Simulation summary

SnHfO3 (Pm-3m), at 3 GPa
functional: PBE0@PBE
calculated smallest valence-to-conduction band gap at the same k-point: 3.370 eV

Ta3Ni (Pm-3m)
functional: PBEsol
lowest optical-branch frequency at the BZ center (negative for an imaginary mode): 109.2 1/cm

hexagonal LiBaAs (P$\bar{6}$m2), at 1.5 GPa
functional: r²SCAN
average electron effective mass: 0.20 m₀

orthorhombic KCuZrSe$_{3}$ (Cmcm)
functional: HSE06
calculated min. direct gap: 1.01 eV
measured: band gap 0.9 eV (powder, diffuse reflectance)

orthorhombic YRhSb (Pnma)
functional: r²SCAN
ρ: 8.17 g/cm³
E$_{compound}$ − E$_{competing}$ phases: -56 meV per atom
cohesive energy E$_{c}$: 5.14 eV atom⁻¹
D(E$_{F}$): 0.45 per eV per atom

hexagonal FeGe (P6/mmm)
functional: PBE
maximum local magnetic moment: 1.49 μB
saturation magnetization: 0.00 T
absolute spin polarisation at the Fermi level: 0.0 %
E(lowest non-FM order) − E(FM): -13 meV per magnetic atom
measured: ordered moment 1.67 μB (hexagonal, for Fe, 4.2 K); FeGe (cubic B20, P213): saturation moment per atom 0.5 μB

tetragonal USiO$_{5}$ (P4/n)
functional: r²SCAN
K$_{0}$: 53 GPa

orthorhombic CoF$_{3}$ (Pnma)
functional: r2SCAN+U fit to orders, Monte Carlo
Néel temperature T$_{N}$ from a fit to the energies of magnetic orderings: 400 K
measured: CoF3 (perovskite): Néel temperature 460 K

orthorhombic Ga$_{3}$PTe$_{3}$ (C222$_{1}$)
functional: HSE06 with spin-orbit coupling
Rashba spin-orbit coupling parameter at the bottom of the conduction band in HSE06: 1.21 eV Å
proportion of conduction band edge spin polarization along one axis, HSE06 hybrid functional: 100 %
overall single-axis fraction of the CBM spin texture (HSE06): 100 %
valley splitting Δ$_{v}$ of the valence band edge at the HSE06 level: 0.000 meV
HSE06+SOC band gap indirectness (E$_{dir}$ − E$_{g}$): 0.01 eV

tetragonal CsClF (I4/mmm)
functional: HSE06
calculated energy band gap: 4.77 eV

cubic AuPdIn (F$\bar{4}$3m)
functional: PBEsol
lowest optical-branch frequency at the BZ center (negative for an imaginary mode): 113.7 1/cm

cubic ordered CsMg$_{0.5}$Cd$_{0.5}$Br$_{3}$ (Fm$\bar{3}$m)
functional: r2SCAN+rVV10
ρ: 4.60 g/cm³
E$_{compound}$ − E$_{competing}$ phases: 26 meV per atom
cohesive energy E$_{c}$: 3.04 eV atom⁻¹

orthorhombic ordered AuBr$_{0.5}$Cl$_{0.5}$ (Pmma), temperature: 300, carriers: holes, doping: 19
functional: strained cells' stresses (r2SCAN+rVV10)
longitudinal modulus C$_{L}$ as entered in AMSET: 29 GPa

tetragonal NbMo$_{3}$ (P4/mmm)
functional: r²SCAN
elastic tensor component C$_{13}$: 145.5 GPa
elastic tensor component C$_{33}$: 453.1 GPa
elastic tensor component C$_{44}$: 86.06 GPa
free-carrier plasma energy averaged over all directions: 7.642 eV
bare in-plane plasma frequency ω$_{p}$,ab: 7.674 eV
c-axis unscreened plasma energy: 7.579 eV

monoclinic NiMnO(PO$_{4}$) (C2/c)
functional: r2SCAN+U
ρ: 4.31 g/cm³

tetragonal UAu$_{2}$Ga$_{2}$ (I4/mmm)
functional: PBE
ρ: 12.47 g/cm³
cohesive energy E$_{c}$: 3.73 eV atom⁻¹
D(E$_{F}$): 1.03 per eV per atom